- thallium(I) hexafluorophosphate in Pa3̄: r2SCAN+rVV10 volume 14.2 Å³ per atom [experiment: volume 15.64 Å³/atom (diffraction)]
- cubic MoBaO₃: AM05 electronic DOS in a window of about ±0.4 eV centered on the Fermi energy 0.403 states/eV per atom
- Ga₄Ni₂Ti₃ in C2/m: r2SCAN meta-GGA elastic stiffness constant C46 2.1 GPa
- HfZrSb in P4/nmm: r2SCAN meta-GGA mean imaginary dielectric constant ε₂ due to interband transitions at wavelengths of 800 to 2500 nm 27
- manganese(II) sulfide in I4̄m2: r2SCAN meta-GGA effective mass of electrons 1.64 m_e
- CuPdLa₆ in I4/mmm: r2SCAN meta-GGA incompressibility 37 GPa
- Ni₈Co₂Mn in C2/m: r2SCAN meta-GGA volume 10.8 Å³ per atom
- Sn₂Rh₄LaCa in P6̄m2: r2SCAN meta-GGA optical absorption per unit volume of a small spherical particle in water between 400 and 700 nm 19 μm²/μm³, optical absorption per unit volume of a small spherical particle in water between 700 and 1350 nm 5.8 μm²/μm³
- ZrCdN₂ in I4₁/amd: DFT (PBEsol) formation energy -0.79 eV per atom
- Pt₂TiHfCa in I4̄m2: r2SCAN meta-GGA shear modulus μ 40.2 GPa, Young's modulus 108 GPa, Poisson's ratio 0.35, volumetric mass density 10.2 g/cm³, inverse volume compressibility 120 GPa, Ranganathan–Ostoja-Starzewski anisotropy index 0.14
- ScSn₂SbS₅ in R3m: HSE06 hybrid DFT computed band gap 0.18 eV
- Be₂AsN₃ in Cmc2₁: r2SCAN meta-GGA magnetization M 0.00 μ_B/atom
- β-gallium(III) oxide in C2/m, nearest-neighbor C_O–Gaᵢ pair: HSE06 hybrid DFT (remark: C_O–Ga_i(+6) may not be converged) (6+/3+) defect level above the top of the valence band 1.61 eV, (6+/3+) defect level below the bottom of the conduction band 2.57 eV
- TaW3Si8 in Pmmm: r2SCAN meta-GGA λe-ph 0.223, conduction-electron mean free path at 300 K 12.04 nm
- Mg2ZnCrN4 in I-42m: r2SCAN + spin-orbit coupling (remark: The undoped crystal's own electrons and holes change the coefficient by 10 μV/K or more up to 10¹⁹ per cm³ at 900 K, and the second set's often at heavier doping and lower temperature too. Those values hang on the gap, and on giving electrons and holes the same relaxation time. r2SCAN usually makes a gap too narrow. HSE06 gives these bands a gap of 1.91 eV) undoped thermopower at 600 K with ∇T along a -219 μV/K, undoped thermopower at 900 K with ∇T along a -159 μV/K, undoped c-axis Seebeck coefficient at 600 K -166 μV/K, undoped c-axis Seebeck coefficient at 900 K -75 μV/K
- Ca2MgCu3 in R-3m: r2SCAN meta-GGA shear modulus μ 24.8 GPa, Young's modulus 64.6 GPa, Poisson's ratio 0.30, volumetric mass density 4.22 g/cm³, inverse volume compressibility 54.1 GPa, Ranganathan–Ostoja-Starzewski anisotropy index 0.17
- AgCuInGaTe4 in I-4, N on Te's site: r2SCAN+rVV10 with HSE06 band edges (0/-) defect level above the top of the valence band 0.03 eV, (0/-) defect level below the bottom of the conduction band 1.08 eV
- ilmenite LN, -2% isotropic strain within the (112̄0) plane: PBEsol+DMFT largest persistent d-electron local moment in the paramagnet 0.015 μ_B, largest instantaneous d-shell magnetic moment 1.366 μ_B
- La2Ni3ZnGe4 in P-4m2: r2SCAN meta-GGA bare intraband plasma frequency ħω_p 4.42 eV, minimum unscreened plasma energy over polarizations 3.06 eV, lowest bulk plasmon energy 15.03 eV, total solar absorptance of an opaque surface 46 %, VLT (10 nm film) 32 %, width of the energy range where the principal components of Re ε differ in sign 0.00 eV
- ScZrRuIr in Imm2: PET-OMat-S (machine-learned potential) arithmetic mean of the Voigt and Reuss shear moduli 75.99 GPa, polycrystalline Young's modulus (Hill) 198.3 GPa, Poisson's ratio (Hill) 0.305, speed of sound (longitudinal, polycrystalline) 5.112 km/s, polycrystalline transverse sound velocity 2.709 km/s, elastic-constant Debye temperature TD 349.1 K
- YB₂C in P4₂/mbc: r2SCAN meta-GGA (remark: metallic, and in good metals electrons carry most of the heat) bulk/shear modulus ratio 1.25, P-wave velocity VP 8.98 km/s, transverse sound velocity 5.59 km/s, mean sound velocity vm 6.16 km/s, Debye temperature θD 831 K, minimal lattice thermal conductivity (k_min) 2.3 W/mK
- Hf2ZrTiSe8 in C2/m, sheet, 2 layers: rVV10 cleavage energy 0.45 J m⁻²
- magnesium diselenite in Pbcn, Cl_O, Wyckoff site 4c, atomic coordinates 0, 0.43, 0.25: r2SCAN with HSE06 band edges (remark: further charges may be stable) zero-phonon line (ZPL) for hole capture at q = 0 2.47 eV, Franck-Condon shift dFC for capture of a hole by a center of charge 0 1.93 eV, avg. phonon energy (h⁺ capture at q = 0) 33 meV, lower limit of the Huang-Rhys parameter for hole capture at q = 0 58.0, classical energy barrier for hole capture by multiphonon emission at charge 0 0.04 eV
- MnRbCsBr₄ in P2₁/m: r2SCAN+U+rVV10 shifted to the HSE06 gap real part of the refractive index for E ∥ b at 589 nm 1.75, refractive index at 589 nm in a direction 37° from the a axis 1.75, principal refractive index at 589 nm (axis inclined 15° to c) 1.76